First-principles data

Crystal	Space group	Case	Theory	Remark	Result	experiment
CuBa2Ge2O7	No. 113	-	r2SCAN meta-GGA	-	volume 16.4 Å³ per atom	-
CsRbPb2I6	Pmn21	-	DFT (PBEsol)	-	minimum optical phonon frequency ω_min at the Γ point (imaginary modes negative) 16.81 cm^-1; relative permittivity ε_r (electronic contribution, averaged over directions) 5.062; n_avg (long-wavelength limit, mean over directions) 2.250	-
GaAs	-	nitrogen–oxygen defect pair (N_As–O_As)	HSE06 hybrid DFT	the host may rearrange around N_As–O_As(-1)	total magnetization for charge state q = -1 0 μ_B	-
RbGd2Ag3Te5	Cmcm	-	r2SCAN+rVV10	-	magnitude of the Gd quadrupole coupling constant 166 MHz; position of the highest-frequency peak in the gadolinium NQR spectrum 85.5 MHz	-
NbGaBa2O6	No. 123	under uniaxial strain of -2.4% in the [100] direction	MACE-MPA-0 (machine-learned potential)	-	volume 13.7 Å³ per atom	-
orthorhombic CeSrO3	-	-	DFT (PBEsol)	-	calculated E_g^dir 2.33 eV; calculated band gap with SOC 2.11 eV	-
tetragonal molybdenum monoboride (001)/cubic hafnium nitride (100)	-	-	r2SCAN+rVV10	-	separation work 3.93 J m⁻²; minimum interfacial distance 2.27 Å; CPD 2.47 eV	-
Ba3MgIr2O9	P63/mmc	neutral Mg vacancy, Mg-rich	r2SCAN meta-GGA	Another defect let the crystal relax to a form that is 5 meV per atom lower, so the crystal may be unstable, though in a metal so small a gain may come from the sampling of k-points	E_f (unrelaxed) 7.22 eV; ΔM_tot 0.0 μ_B	-
NpB6	P4/mmm	neutral B vacancy (site 2 of 2), 28-atom cell, B-rich	BEEF-vdW	doubtful: it includes the strain energy of another functional's geometry	formation energy 2.21 eV	-
hexagonal Al2SrO4	No. 173	chlorine-for-oxygen substitution (Cl_O), Wyckoff 6c, x = 0.21, y = 0.42, z = 0.82, in the chemical potential limit that most favors the defect	r2SCAN with HSE06 band edges	-	E_form at the VBM (q = +1) -1.51 eV; E_form at the VBM (q = 0) 3.90 eV; E_form at the VBM (q = -1) 8.11 eV	-
1T-VS2	No. 164	under uniaxial strain of +2.4% in the [11-20] direction	r2SCAN+D3(BJ)	-	lattice constant a 3.254 Å; c-axis length 5.665 Å; calculated density 3.627 g/cm3; average nearest-neighbour interatomic distance 2.343 Å; minimum first-shell distance around V 2.343 Å; maximum distance from V to its first-shell neighbors 2.368 Å	unstrained VS2 (P-3m1): a = 3.22 Å
Rh7In	Fm-3m	-	r2SCAN meta-GGA	-	g(E_F) 0.92 per eV per atom	-